{"compound": "hexagonal Ag-Zn compound Ag7Zn2", "space_group": "P-62m", "method": "r2SCAN", "theoretical energy gap [eV]": 0.00}
{"compound": "orthorhombic rubidium tetrachlorocuprate(II) (Rb2CuCl4)", "space_group": "Cmce", "method": "r2SCAN+U+rVV10", "rubidium electric field gradient (V_zz) [×10²¹ V/m²]": -0.46, "asymmetry parameter of the electric field gradient at Rb": 0.04, "magnitude of C_Q(Rb) [MHz]": 1.49, "max. NQR freq. (Rb) [MHz]": 0.747, "copper electric field gradient (V_zz) [×10²¹ V/m²]": -13.2, "asymmetry parameter of the electric field gradient at Cu": 0.02}
{"compound": "tetragonal SnCuLiMgS4", "space_group": "I-4", "system": "(001) in-plane biaxial strain of +3%", "method": "HSE06", "lattice strain perpendicular to the (001) planes [%]": -3.933}
{"compound": "Fr2KAs", "space_group": "P63/mmc", "method": "r2SCAN+rVV10", "shortest K–As bond length [Å]": 3.41, "shortest Fr–Fr bond length [Å]": 3.92}
{"compound": "B6O", "space_group": "R-3m", "method": "optB88-vdW", "atomic volume [Å³/atom]": 7.4, "experimental value": "volume 7.37 Å³/atom (diffraction)"}
{"compound": "trigonal ordered Ga0.75Al0.25P", "space_group": "P3m1", "method": "r2SCAN", "atomic volume [Å³/atom]": 20.3}
{"compound": "Ga3S4", "space_group": "P-3m1", "method": "r2SCAN", "enthalpy of formation [eV atom⁻¹]": -0.64}
{"compound": "AuRhBr4", "space_group": "C2/c", "method": "r2SCAN+rVV10", "mean atoms-in-molecules (AIM) charge on Au [e]": 0.24, "mean atoms-in-molecules (AIM) charge on Rh [e]": 0.70, "mean atoms-in-molecules (AIM) charge on Br [e]": -0.23}
{"compound": "hexagonal In2AlN3 (indium aluminum nitride)", "space_group": "P6_3mc", "method": "r2SCAN", "atomic volume [Å³/atom]": 13.8}
{"compound": "trigonal La-Ir-Pt compound La2IrPt", "space_group": "P-3m1", "method": "r2SCAN", "reflectance at a wavelength of 450 nm [%]": 42, "reflectance at a wavelength of 550 nm [%]": 36, "reflectance at a wavelength of 633 nm [%]": 32, "reflectance at a wavelength of 650 nm [%]": 33}
{"compound": "tetragonal SrCoSi (strontium cobalt silicide)", "space_group": "P4/nmm", "method": "r2SCAN+rVV10", "enthalpy of formation [eV atom⁻¹]": -0.42}
{"compound": "tetragonal ordered Mg0.5Cd0.25Zn0.25O", "space_group": "I-42m", "system": "(001) in-plane biaxial strain of +0.8%", "method": "r2SCAN", "atomic volume [Å³/atom]": 12.8}